formula; symmetry; method; result; lab value
TiPd5P; P4/mmm; PET-OMat-S (machine-learned potential); "shear modulus (Hill average) 58.35 GPa; Young's modulus (Hill average) 156.6 GPa; elastic constant C11 221.8 GPa; elastic constant C12 141.5 GPa; elastic constant C13 130.1 GPa; elastic constant C33 240.6 GPa"; -
RuSbP; Pmn21; SevenNet-l3i5 (machine-learned potential); "shear modulus (Hill average) 55.01 GPa; Young's modulus (Hill average) 146.1 GPa; Poisson's ratio (Hill average) 0.328; longitudinal speed of sound in a polycrystal 5.246 km/s; transverse speed of sound in a polycrystal 2.655 km/s; elastic Debye temperature 338.1 K"; -
MgSiO3; C2/m; rigid-ion Morse (force field); "shear modulus (Hill average) 81.22 GPa; Young's modulus (Hill average) 205.3 GPa; Poisson's ratio (Hill average) 0.264; longitudinal speed of sound in a polycrystal 8.779 km/s; transverse speed of sound in a polycrystal 4.973 km/s; elastic Debye temperature 760.4 K"; "MgSiO3 (Pbca): Poisson's ratio = 0.215 (295 K, Voigt-Reuss-Hill average of measured elastic constants); MgSiO3 (Pnma): shear modulus = 172.9 GPa (polycrystal, Brillouin scattering), longitudinal speed of sound = 11.03 km/s (isotropic average of Brillouin elastic constants); MgSiO3 (enstatite, Pbca): Debye temperature = 731 K (298 K, from elastic constants, from room-temperature elastic moduli); MgSiO3 (perovskite, Pnma): transverse speed of sound = 6.69 km/s (298 K); MgSiO3 (phase not stated): Young's modulus = 90 GPa (ceramic)"
HfTiZr2O2; P1; MACE-MPA-0 (machine-learned potential); "shear modulus (Hill average) 73.08 GPa; Young's modulus (Hill average) 193.0 GPa; highest zone-centre vibration of the computed cell 387.8 cm⁻¹; energy relative to the Pm order with 46% unlike pairs 2.557 meV/atom; Poisson's ratio (Hill average) 0.321; longitudinal speed of sound in a polycrystal 5.835 km/s"; -
La2C2P4ClF; Pm; PET-MAD-S 1.6 (machine-learned potential); "shear modulus (Hill average) 15.28 GPa; Young's modulus (Hill average) 41.04 GPa; Poisson's ratio (Hill average) 0.343; longitudinal speed of sound in a polycrystal 4.222 km/s; transverse speed of sound in a polycrystal 2.064 km/s; elastic Debye temperature 245.5 K"; -
Mn3Fe6Ni4Pd2; P-1; PET-OMat-S (machine-learned potential); "shear modulus (Hill average) 75.25 GPa; Young's modulus (Hill average) 182.1 GPa; Poisson's ratio (Hill average) 0.210; longitudinal speed of sound in a polycrystal 4.769 km/s; transverse speed of sound in a polycrystal 2.889 km/s; elastic Debye temperature 419.5 K"; -
NaIn2GaBr4; P2/m; MACE-MPA-0 (machine-learned potential); "shear modulus (Hill average) 7.12 GPa; Young's modulus (Hill average) 18.86 GPa; Poisson's ratio (Hill average) 0.324; longitudinal speed of sound in a polycrystal 2.648 km/s; transverse speed of sound in a polycrystal 1.351 km/s; elastic Debye temperature 138.9 K"; -
I-Cu2WS4; I-42m; r2SCAN+rVV10; "shear modulus (Hill average) 21.57 GPa; Young's modulus (Hill average) 52.88 GPa; elastic constant C11 122.0 GPa; elastic constant C12 14.39 GPa; elastic constant C13 12.70 GPa"; -
Mg2Cd2Zn2Te5Se; Pm; PET-OMat-S (machine-learned potential); "shear modulus (Hill average) 14.95 GPa; Young's modulus (Hill average) 39.63 GPa; highest zone-centre vibration of the computed cell 265.5 cm⁻¹; energy of mixing from MgCdZnTe3 and MgCdZnSe3 in the R3m structure -9.470 meV/atom; Poisson's ratio (Hill average) 0.326; longitudinal speed of sound in a polycrystal 3.461 km/s"; -
Li3CuAgO4; Cm; MACE-MPA-0 (machine-learned potential); "shear modulus (Hill average) 34.89 GPa; Young's modulus (Hill average) 88.67 GPa; highest zone-centre vibration of the computed cell 576.5 cm⁻¹; Poisson's ratio (Hill average) 0.271; longitudinal speed of sound in a polycrystal 5.078 km/s; transverse speed of sound in a polycrystal 2.848 km/s"; -
YCoC; P42/mmc; PET-OMat-S (machine-learned potential); "shear modulus (Hill average) 48.95 GPa; Young's modulus (Hill average) 131.9 GPa; elastic constant C11 363.4 GPa; elastic constant C12 54.81 GPa; elastic constant C13 78.30 GPa; elastic constant C33 190.1 GPa"; -
In5As3Sb2; R3m; PBEsol; "shear modulus (Hill average) 22.16 GPa; Young's modulus (Hill average) 57.79 GPa; elastic constant C11 82.04 GPa; elastic constant C12 35.49 GPa; elastic constant C13 29.29 GPa; elastic constant C33 90.63 GPa"; -
CaCdSi; P63/mmc; HISS; "shear modulus (Hill average) 37.55 GPa; Young's modulus (Hill average) 90.40 GPa; elastic constant C11 140.7 GPa; elastic constant C12 47.00 GPa; elastic constant C13 22.05 GPa; elastic constant C33 53.98 GPa"; -
Cs2ThPbS4; P2/m; PBEsol; "shear modulus (Hill average) 20.87 GPa; Young's modulus (Hill average) 53.23 GPa; highest zone-centre vibration of the computed cell 281.6 cm⁻¹; Poisson's ratio (Hill average) 0.276; longitudinal speed of sound in a polycrystal 3.475 km/s; transverse speed of sound in a polycrystal 1.934 km/s"; -
TlYbSe2; P63/mmc; PET-OMat-S (machine-learned potential); "shear modulus (Hill average) 21.96 GPa; Young's modulus (Hill average) 55.62 GPa; elastic constant C11 70.23 GPa; elastic constant C12 23.62 GPa; elastic constant C13 24.57 GPa; elastic constant C33 71.21 GPa"; -
RbLiCdS2; P3m1; PET-MAD-S 1.6 (machine-learned potential); "shear modulus (Hill average) 19.81 GPa; Young's modulus (Hill average) 50.02 GPa; elastic constant C11 62.14 GPa; elastic constant C12 23.61 GPa; elastic constant C13 20.85 GPa; elastic constant C33 61.51 GPa"; -